Computed values

Task: estimate the HSE06+SOC result for electrons in the conduction band of GePdS (space group Pca21, No. 29).
Answer: thermoelectric power (TEP) at 300 K with doping of 1e+18 per cubic centimetre -374 μV/K, thermoelectric power (TEP) at 300 K with doping of 1e+19 per cubic centimetre -191 μV/K, thermoelectric power (TEP) at 300 K with doping of 1e+20 per cubic centimetre -65 μV/K and thermoelectric power (TEP) at 300 K with doping of 1e+21 per cubic centimetre -32 μV/K

Task: estimate the r2SCAN result for rhodium(III) oxide (Rh2O3) (space group Immm, No. 71).
Answer: ρ 7.39 g/cm^3, energy relative to competing phases 212 meV/atom and cohesive energy 4.54 eV per atom
As measured, Rh2O3 (rhombohedral, R-3c) has a density of 8.2 g/cm³.

Q: What does Meep, on r2SCAN+rVV10 give for BiCaRh (space group Pnma, No. 62)?
A: The wire grid polarizer contrast ratio at 248 nm is 27.0 dB and the 248 nm transmittance as a wire-grid polarizer is 44 %.

Q: What does r2SCAN give for AgLuOTe (space group P4/nmm, No. 129)?
A: The volume is 19.7 Å³ per atom.

Q: What does AMSET (r2SCAN's bands fitted to HSE06's, without spin-orbit coupling) give for AgAlCd2Te4 (space group I-42m, No. 121) (temperature: 300, bands: hse06, carriers: electrons, doping: 19)?
A: The AMSET-predicted Seebeck coefficient α at 300 K for 10¹⁹ cm⁻³ electron doping is -92 μV/K, the peak n-type thermoelectric power factor S²σ at 300 K from AMSET is 6.9 μW/(cm K²), the n-type PF_max at 300 K (AMSET, best axis) is 6.9 μW/(cm K²), the n-type power factor anisotropy at 300 K (AMSET, best-axis peak over worst-axis value at the same doping) is 1.0 and the peak n-type ZT at 300 K with an assumed lattice thermal conductivity is 0.17.

Task: estimate the HSE06 result for Al2As3In3P2 (space group R3m, No. 160).
Answer: lowest Γ-point phonon frequency excluding acoustic modes (imaginary reported as negative) 38.58 cm⁻¹

Task: estimate the HSE06 result for LuO3 (space group Cmcm, No. 63) (+1% biaxial strain in the (001) plane).
Answer: average DOS within approximately ±0.2 eV of the Fermi level 0.310 states/eV per atom, E(ε) − E(0) 1.227 meV/atom and mean in-plane stress σ∥ (positive = tensile) 1.702 GPa

Q: What does HSE06 give for Cr2Rh (space group Fd-3m, No. 227)?
A: The ΔHf is 0.62 eV per atom.

Q: What does r2SCAN+U give for Fe7O20P4 (space group P-1, No. 2)?
A: The valence band edge splitting ΔEv between spin channels is 0.56 eV and the conduction band edge splitting ΔEc between spin channels is 0.42 eV.

Q: What does r2SCAN give for Co2SiTi (space group Fm-3m, No. 225)?
A: The calculated band gap Eg is 0.00 eV.

Task: estimate the r2SCAN result for CaMg3Pd (space group Pnma, No. 62).
Answer: minimum Mg–Pd interatomic distance 2.69 Å and minimum Ca–Pd interatomic distance 3.09 Å

Q: What does HSE06+D3 give for AsClTe (space group P63mc, No. 186) (-2.4% uniaxial strain along [1-100])?
A: The lowest Γ-point phonon frequency excluding acoustic modes (imaginary reported as negative) is 19.86 cm⁻¹.

Task: estimate the r2SCAN result for galena (PbS) (space group Fm-3m).
Answer: volume 26.7 Å³ per atom
Experiment gives it a volume of 26.06 Å³/atom (250 K, diffraction).

Task: estimate the r2SCAN shifted to the HSE06 gap result for Li3Y3PaS8 (space group R-3m).
Answer: calculated onset energy in excess of the band gap Eg 0.09 eV, threshold energy for direct absorption of 10 per micrometer 4.44 eV, α_dir(589 nm) 1.8 per μm and ideal solar cell efficiency for a 0.5 μm thick absorber with direct absorption only 25.5 %

Task: estimate the PBE+D3 result for Be4H2O9Si2 (space group Cmc21, No. 36).
Answer: K0 70 GPa
Measurements on it find a bulk modulus of 72 GPa (bertrandite, high-pressure X-ray diffraction).

Q: What does r2SCAN give for K2HgCl4·H2O (space group Pbam, No. 55)?
A: The K 3p electron count per atom (filled states) is 6.0, the occupied K 3p band centre relative to the VBM is -11.45 eV, the Hg 5d electron count per atom (filled states) is 9.9, the occupied Hg 5d band centre relative to the VBM is -5.15 eV, the O 2p electron count per atom (filled states) is 5.0 and the occupied O 2p band centre relative to the VBM is -3.70 eV.